Computed values

With HSE, we obtain for Ga2O12Se3 (R-3) an ε∞ of 2.87, a refr. index of 1.69, a Δn of 0.011, a sub-gap reflectivity R of 0.066 and an optical polarizability of 21.2 Å³ per formula unit. Calculations on S4SnSr2 (Ama2) with HSE yield an ε∞ of 4.67, a refr. index of 2.16, a Δn of 0.076, a sub-gap reflectivity R of 0.135 and an optical polarizability of 24.6 Å³ per formula unit. Calculations on BiClCu3O8Se2 francisite with r2SCAN+rVV10 and HSE06 yield an ε∞ of 3.97, a refr. index of 1.99, a Δn of 0.090, a sub-gap reflectivity R of 0.110, an optical polarizability of 25.9 Å³ per formula unit and an ωLO,max of 835 1/cm. Calculations on O3W (Cmcm) with r²SCAN yield an ε∞ of 5.10, a lattice contribution to the static dielectric constant of 64.7, a refr. index of 2.26, a Δn of 0.327, a sub-gap reflectivity R of 0.149 and an optical polarizability of 7.71 Å³ per formula unit. Experiment gives O3W (P21/c) an electronic permittivity of 5 (300 K), a refractive index of 2.5 (single crystal, 298 K, mean of principal indices, modified Chaulnes method) and a size of the birefringence of 0.42 (single crystal, 298 K, maximum birefringence, modified Chaulnes method). With HSE, we obtain for N2O3Zr3 (Cm) an ε∞ of 5.01, a refr. index of 2.24, a Δn of 0.067, a sub-gap reflectivity R of 0.146 and an optical polarizability of 15.7 Å³ per formula unit. With HSE, we obtain for 3R-MoS2 (R3m) an ε∞ of 11.4, a refr. index of 3.38, a Δn of 1.441, a sub-gap reflectivity R of 0.296 and an optical polarizability of 10.0 Å³ per formula unit. Experimentally, it has a refractive index of 4.12 (3-layer polytype, at 1520 nm, in the basal plane, s-SNOM imaging of waveguide modes). Experimentally, MoS2 (2H, P63/mmc) has an electronic permittivity of 15.2 (in the basal plane, 298 K, Lorentz oscillator reflectance fit). Experimentally, MoS2 (P63/mmc) has a size of the birefringence of 2.3 (single crystal). Calculations on BaGa2Si2O8 (C2/c) with HSE yield an ε∞ of 2.60. Calculations on Cs4CaNi3F12 (R-3m) with r2SCAN+U and HSE06 yield an ε∞ of 2.34, a lattice contribution to the static dielectric constant of 4.07, a refr. index of 1.53, a Δn of 0.011, a sub-gap reflectivity R of 0.044 and an optical polarizability of 24.7 Å³ per formula unit. With HSE, we obtain for Bi2MoO6 (Pbca) an ε∞ of 7.14, a refr. index of 2.67, a Δn of 0.165, a sub-gap reflectivity R of 0.207 and an optical polarizability of 19.2 Å³ per formula unit. With HSE, we obtain for Ba4CaS5 (R-3m) an ε∞ of 4.36, a refr. index of 2.09, a Δn of 0.011, a sub-gap reflectivity R of 0.124 and an optical polarizability of 38.5 Å³ per formula unit. Calculations on BiF6Rb (R-3) with HSE yield an ε∞ of 2.16, a refr. index of 1.47, a Δn of 0.019, a sub-gap reflectivity R of 0.036 and an optical polarizability of 8.90 Å³ per formula unit. Calculations on Al2InN3 (Cc) with r²SCAN yield an ε∞ of 5.11, a lattice contribution to the static dielectric constant of 4.26, a refr. index of 2.26, a Δn of 0.027, a sub-gap reflectivity R of 0.150 and an optical polarizability of 9.87 Å³ per formula unit.